Calculated properties

## Rb2CeCuCl8 (P-1)
r²SCAN+U+rVV10 results
V/N: 30.2 Å³/atom

## ZnLiSrAs₂ (I4̄m2)
MS-B86bl results
remark: doubtful: it includes the strain energy of another functional's geometry
formation enthalpy: -0.73 eV atom⁻¹

## Sr2SnS4 (Ama2), S on Sn's site
r²SCAN+rVV10 with HSE06 band edges results
remark: further charges may be stable
E_ZPL (hole capture, initial charge -2): 2.11 eV
E_rel (h⁺ capture at q = -2): 0.72 eV
mean phonon energy E_ph for capture of a hole by the -2 charge state: 21 meV
HR factor S, lower limit (h⁺ capture, charge state -2): 34.6
crossing-point barrier for nonradiative multiphonon hole capture by the center in charge state -2: 0.67 eV
luminescence band maximum for radiative capture of a hole by the defect with charge -2: 1.39 eV

## GaCu₁₂Ge₃ (P4/mmm)
r2SCAN results
(ρλ)_max (worst transport axis): 11.3 ×10⁻¹⁶ Ω m²

## Y5SnSi2 (I4/mcm)
r2SCAN results
DOS within ~0.4 eV of E_F: 0.906 states/eV per atom

## EuMg6In2 (P4/mmm)
PET-OMat-S (machine-learned potential) results
lowest optical phonon frequency at Γ (imaginary shown as negative): 54.66 cm-1

## alpha-GeTe (R3m)
r2SCAN results
G-modulus: 24 GPa
Young's modulus of elasticity: 57 GPa
experiment: shear modulus 20 GPa (resonant ultrasound spectroscopy at room temperature), Young's modulus 50.9 GPa (resonant ultrasound spectroscopy at room temperature)

## CuDy₃SiSe₇ (P6₃)
r2SCAN results
remark: without LO-TO splitting
highest phonon wavenumber at q = 0 (without LO–TO splitting): 447 cm-1

## CsRb2LaCl6 (R3)
r²SCAN+rVV10 results
remark: has imaginary modes
softest phonon mode frequency (negative if unstable): -14 cm-1
frequency of the highest phonon mode: 252 cm-1
highest zone-center longitudinal optical phonon frequency: 252 cm-1

## Bi₂SeS₂ (Immm), electrons
r²SCAN + SOC results
remark: The undoped crystal's own electrons and holes change the coefficient by 10 μV/K or more up to 10¹⁹ per cm³ at 600 K and up to 10¹⁹ at 900 K, and the second set's often at heavier doping and lower temperature too. Those values hang on the gap, and on giving electrons and holes the same relaxation time. r2SCAN usually makes a gap too narrow. HSE06 gives these bands a gap of 0.41 eV
Seebeck coefficient (1e+18 cm⁻³ doping, 300 K): -400 uV/K
Seebeck coefficient (1e+19 cm⁻³ doping, 300 K): -219 uV/K
Seebeck coefficient (1e+20 cm⁻³ doping, 300 K): -93 uV/K
Seebeck coefficient (1e+21 cm⁻³ doping, 300 K): -29 uV/K

## NiWP₂ (P6₃/mmc), electrons
HSE06 + SOC results
maximum S²σ/τ at 600 K: 1.2 ×10¹⁰ W/(m K² s)
maximum S²σ/τ at 900 K: 4.0 ×10¹⁰ W/(m K² s)

## Au₂PtRhBa₈ (P2/m), (010) face, terminated by half a plane of Ba₂Rh over Ba₂Au
r2SCAN results
electron work function: 2.15 eV

## Rb₃SrP₂O₈ (C2/m)
r²SCAN shifted to the HSE06 gap results
refractive index extrapolated to infinite wavelength: 2.05
ε_∞: 4.21
long-wavelength birefringence: 1.084
refractive-index anisotropy at 589 nm: 1.627
photon energy at which the direct absorption coefficient reaches 1 μm⁻¹: 1.17 eV

## RhBa₆S₂Cl₃ (C2/m)
r²SCAN+rVV10 results
minimum barium–rhodium bond distance d_min: 3.00 Å
minimum barium–sulfur bond distance d_min: 3.15 Å
minimum barium–chlorine bond distance d_min: 3.25 Å

## LaPd2Zn2 (C2/m)
r2SCAN results
3d orbital population per Zn atom (occupied states): 10
centroid of the occupied Zn 3d PDOS (E_F = 0): -7.36 eV

## Ag₃CaSr (Cmcm)
PBEsol results
DOS within ~0.4 eV of E_F: 0.461 states/eV per atom

## Al₃Ni₈B (P422)
MACE-MPA-0 (machine-learned potential) results
lowest optical phonon frequency at Γ (imaginary shown as negative): 53.53 cm-1

## Ti3Ru4Al (I4/mmm)
r2SCAN results
free-carrier plasma frequency: 4.15 eV
root mean square (RMS) electron velocity on the Fermi surface: 5.40 ×10⁵ m/s
ρλ: 16.3 ×10⁻¹⁶ Ω m²
minimum unscreened plasma frequency: 3.54 eV
highest plasma frequency ω_p in any direction: 4.43 eV
electrical resistivity times electron mean free path (ρ·λ) for transport along the best axis: 14.3 ×10⁻¹⁶ Ω m²

## PrPt₂(100)/Sr₂Ru₃O₁₀(101̄) stack
r²SCAN+rVV10 results
work of interfacial separation: 4.75 J/m^2
d_min (film–substrate): 2.12 Å
contact potential V_c: -2.72 eV

## SeO₂ (P2₁2₁2₁)
r²SCAN and r²SCAN+rVV10 results
static dielectric constant: 10.3

## AlSc₃ (P6₃/mmc)
r2SCAN results
μ_0M: 0.21 T
spin polarization ratio at the Fermi level: 45 %

## AgMgCr2O8 (C2/m)
r²SCAN shifted to the HSE06 gap results
computed optical absorption onset relative to E_g: 0.05 eV
photon energy at which the direct absorption coefficient reaches 10 μm⁻¹: 1.97 eV
ideal solar cell efficiency η (thickness L = 0.5 μm, direct absorption): 20.4 %

## Pb2GdAl3O8 (Pn-3m)
r2SCAN results
principal EFG component V_zz at the Al site: -1.78 ×10²¹ V/m²
Al-site field-gradient asymmetry parameter: 0.57
absolute value of eQV_zz/h at the aluminum nucleus: 6.30 MHz
highest zero-field quadrupole resonance frequency of the Al nuclei: 1.79 MHz

## CsAsN2 (Fd-3m)
LDA results
remark: without LO-TO splitting
highest phonon wavenumber at q = 0 (without LO–TO splitting): 1147 cm-1

## LiBiSnTe3 (Imm2)
r²SCAN+rVV10 results
crystal density: 6.57 g cm⁻³
atomisation energy per atom: 3.01 eV atom⁻¹
density of states at the Fermi level: 0.032 per eV per atom

## PbMn₃C₄O₁₂ (R32)
r²SCAN+U results
magnitude of the Mn spin magnetic moment with spin-orbit coupling: 4.24 μB

## Ni₂Si (Pnma), dilute Mo solute
r2SCAN results
remark: it replaces Ni
dissolution enthalpy under solute-saturated conditions: 0.90 eV
ΔV: 7.6 Å³ per solute atom

## La₂MoO₁₀Se₂ (P1̄)
r2SCAN results
computed E_gap: 3.64 eV

## K3Mg2SbO6 (C2/m)
r2SCAN results
avg. Bader vol. (K): 16.2 Å^3
avg. Bader vol. (Mg): 4.9 Å^3
avg. Bader vol. (Sb): 9.4 Å^3
avg. Bader vol. (O): 14.7 Å^3

## SrSnO3 (R-3)
HSE06 results
computed E_gap: 4.51 eV
experiment: SrSnO3 (perovskite, Pnma): optical gap 4.06 eV

## V₂SrAs₂ (I4/mmm)
r2SCAN results
real part of the dielectric function at 633 nm: 3.6
imaginary part of the relative permittivity at 633 nm: 11

## glassy Al-Si-B-O (cation ratio Al:Si:B = 50:34:16)
r²SCAN+rVV10 results
remark: a learned potential made the glass; this method failed its lab check; its conductivities tend to be low
Allen-Feldman thermal conductivity at 300 K: 0.931 W/m·K
coefficient of thermal diffusivity at 300 K: 0.466 mm²/s